At the r²SCAN+U level, NaPu4Cl10 (I4/m) shows a mean atomic volume of 27.0 A^3/atom.
According to rVV10, HgGaBr4 (P-1) (at 6 GPa) has a mean atomic volume of 25.7 A^3/atom.
At the PBEsol level, niobium monosulfide (NbS) (P-6m2) shows a mean atomic volume of 15.2 A^3/atom. Measurements on it find a volume of 15.55 Å³/atom (diffraction).
According to r2SCAN, BaFeTeO6 (C2) has a mean atomic volume of 14.9 A^3/atom.
At the EAM (force field) level, CoNiCu (P3m1) shows a mean atomic volume of 11.3 A^3/atom.
At the r²SCAN+rVV10 level, C8H12IN3 (P-1) shows a mean atomic volume of 10.8 A^3/atom. Experimentally, it has a volume of 11.38 Å³/atom (143 K, diffraction).
According to SevenNet-0 (machine-learned potential), EuMgBi2 (I4/mmm) has a mean atomic volume of 30.7 A^3/atom.
According to r2SCAN, LaPd4Al3 (C2/m) (+2% biaxial strain in the (0001) plane) has a mean atomic volume of 18.1 A^3/atom.
According to r²SCAN+rVV10, BeSO4·4H2O (I-4c2) has a mean atomic volume of 9.3 A^3/atom. In the lab, BeSO4·4H2O (I-4c2) shows a volume of 9.49 Å³/atom (diffraction).
At the r2SCAN level, Li2ZnSiS4 (Pc) shows a mean atomic volume of 19.4 A^3/atom.
At the r²SCAN+rVV10 level, Ge(SH)2S (Imm2) shows a mean atomic volume of 18.3 A^3/atom.
According to r2SCAN, Ti6Nb5Pd (Immm) has a mean atomic volume of 17.0 A^3/atom.
At the r2SCAN level, NpNi2Ge2 (I4/mmm) shows a mean atomic volume of 16.1 A^3/atom.
According to r²SCAN+D3(BJ), ordered Ti0.5Hf0.5SnS4 (P2/m) has a mean atomic volume of 22.0 A^3/atom.
According to PBEsol, CdIn4P4S (R3m) has a mean atomic volume of 25.3 A^3/atom.
At the r2SCAN level, Ni2Pd4Zn5Sb2 (R-3m) shows a mean atomic volume of 16.2 A^3/atom.
At the PET-OMat-S+D3(BJ) (machine-learned potential) level, Ba3B2Ti3O12 (P-62m) (+0.8% biaxial strain in the (0001) plane) shows a mean atomic volume of 13.1 A^3/atom. In the lab, unstrained Ba3B2Ti3O12 (P-62m) shows a volume of 13.03 Å³/atom (diffraction).
According to r2SCAN, CaSn2As (P4/mmm) has a mean atomic volume of 24.9 A^3/atom.
At the r2SCAN level, ZnCN2 (I-42d) (at 6 GPa) shows a mean atomic volume of 11.8 A^3/atom. Experiment gives ZnCN2 (I-42d) at ambient pressure a volume of 13.16 Å³/atom (293 K, diffraction).
At the r2SCAN level, LaNiP (P-6m2) shows a mean atomic volume of 19.2 A^3/atom.
At the r²SCAN+rVV10 level, a substitutionally disordered alloy of CdSi0.75Ge0.25As2 (I-42d) shows a mean atomic volume of 24.0 A^3/atom.
At the PBEsol level, NbCuZn (P-6m2) shows a mean atomic volume of 14.1 A^3/atom.
At the r2SCAN level, Hf3Nb5Ru4 (I4/mmm) shows a mean atomic volume of 17.3 A^3/atom.
According to r2SCAN, LaScPt (P4/nmm) has a mean atomic volume of 25.0 A^3/atom.